Calculated properties

graphite (C) (space group P6_3/mmc) was studied in rev-vdW-DF2, where its shear modulus (Hill average) equals 116.5 GPa, its Young's modulus (Hill average) equals 281.2 GPa, its elastic constant C11 equals 1060 GPa, its elastic constant C12 equals 189.4 GPa, its elastic constant C13 equals -4.13 GPa and its elastic constant C33 equals 42.23 GPa. When it is measured, the shear modulus is 9.7 GPa (graphite, polycrystal, 298 K, isotropic graphite, extrapolated to zero porosity), the Young's modulus is 1000 GPa (graphite, single crystal, whisker, tensile modulus along whisker axis), the C11 is 1060 GPa (graphite, velocity of sound), the C12 is 180 GPa (graphite, single crystal, 293 K), the C13 is 15 GPa (graphite, single crystal, 293 K) and the C33 is 36.5 GPa (graphite, 298 K, highly ordered pyrolytic graphite, in air).

LuZnSn (space group F-43m) was studied in PET-OMAD-S (machine-learned potential), where its shear modulus (Hill average) equals 15.57 GPa, its Young's modulus (Hill average) equals 43.20 GPa, its elastic constant C11 equals 97.93 GPa, its elastic constant C12 equals 46.66 GPa, its elastic constant C44 equals 11.02 GPa and its Poisson's ratio (Hill average) equals 0.387.

rock-salt SrS (space group Fm-3m) (at 2 GPa) was studied in GGA-PBEsol, where its shear modulus (Hill average) equals 37.01 GPa, its Young's modulus (Hill average) equals 92.56 GPa, its elastic constant C11 equals 144.6 GPa, its elastic constant C12 equals 20.39 GPa and its elastic constant C44 equals 25.82 GPa.

Within PET-OMAD-S (machine-learned potential), trigonal InAlPSb (space group P3m1) is found to have a shear modulus (Hill average) of 20.46 GPa, a Young's modulus (Hill average) of 54.68 GPa, an elastic constant C11 of 78.70 GPa, an elastic constant C12 of 44.15 GPa, an elastic constant C13 of 36.13 GPa and an elastic constant C33 of 114.8 GPa.

Cd2SSe (space group P-6m2) was studied in GGA-PBEsol, where its shear modulus (Hill average) equals 12.78 GPa, its Young's modulus (Hill average) equals 36.30 GPa, its Poisson's ratio (Hill average) equals 0.420, its longitudinal speed of sound in a polycrystal equals 3.775 km/s, its transverse speed of sound in a polycrystal equals 1.400 km/s and its elastic Debye temperature equals 170.5 K.

Within PET-OMAD-S (machine-learned potential), zincblende InP is found to have a shear modulus (Hill average) of 31.63 GPa, a Young's modulus (Hill average) of 81.36 GPa, an elastic constant C11 of 90.43 GPa, an elastic constant C12 of 49.95 GPa, an elastic constant C44 of 42.66 GPa and a Poisson's ratio (Hill average) of 0.286. Measurements on it find a shear modulus of 34 GPa, a Young's modulus of 86 GPa, a C11 of 102 GPa (zincblende), a C12 of 57.6 GPa (single crystal, 298 K), a C44 of 46 GPa and a Poisson's ratio of 0.292 (isotropic average of measured elastic constants).

Within PET-MAD-S 1.6 (machine-learned potential), trigonal Zr4Al2CN (space group P-3m1) is found to have a shear modulus (Hill average) of 97.26 GPa, a Young's modulus (Hill average) of 231.4 GPa, an elastic constant C11 of 258.4 GPa, an elastic constant C12 of 57.27 GPa, an elastic constant C13 of 66.00 GPa and an elastic constant C33 of 223.7 GPa.

Within GGA-PBEsol, antifluorite Na2Se (space group Fm-3m) (at 1 GPa) is found to have a shear modulus (Hill average) of 15.74 GPa, a Young's modulus (Hill average) of 40.16 GPa, an elastic constant C11 of 50.74 GPa, an elastic constant C12 of 19.42 GPa and an elastic constant C44 of 15.79 GPa.

Within PET-OMAD-S (machine-learned potential), hexagonal KSnBi (space group P6_3mc) is found to have a shear modulus (Hill average) of 11.04 GPa, a Young's modulus (Hill average) of 27.90 GPa, an elastic constant C11 of 36.09 GPa, an elastic constant C12 of 15.20 GPa, an elastic constant C13 of 11.85 GPa and an elastic constant C33 of 28.83 GPa.

Within PET-OMat-S+D3(BJ) (machine-learned potential), InSbSeTe2 (space group R3m) is found to have a shear modulus (Hill average) of 11.80 GPa, a Young's modulus (Hill average) of 31.66 GPa, an elastic constant C11 of 65.43 GPa, an elastic constant C12 of 29.70 GPa, an elastic constant C13 of 24.08 GPa and an elastic constant C33 of 33.57 GPa.

rock-salt SnTe (space group Fm-3m) was studied in PET-OMAD-S (machine-learned potential), where its shear modulus (Hill average) equals 21.67 GPa, its Young's modulus (Hill average) equals 55.76 GPa, its elastic constant C11 equals 123.2 GPa, its elastic constant C12 equals 3.70 GPa, its elastic constant C44 equals 9.21 GPa and its highest zone-centre vibration of the computed cell equals 77.02 cm⁻¹. Experiment gives SnTe (Fm-3m) a shear modulus of 20.8 GPa (isotropic average of measured elastic constants), a Young's modulus of 51.2 GPa (ultrasonic pulse echo), a C11 of 112.5 GPa (298 K), a C12 of 7.5 GPa (298 K) and a C44 of 9.7 GPa (single crystal).

CdHgSe2 (space group P-4m2) was studied in GGA-PBEsol, where its shear modulus (Hill average) equals 14.59 GPa, its Young's modulus (Hill average) equals 40.01 GPa, its elastic constant C11 equals 76.49 GPa, its elastic constant C12 equals 32.86 GPa, its elastic constant C13 equals 46.33 GPa and its elastic constant C33 equals 62.04 GPa.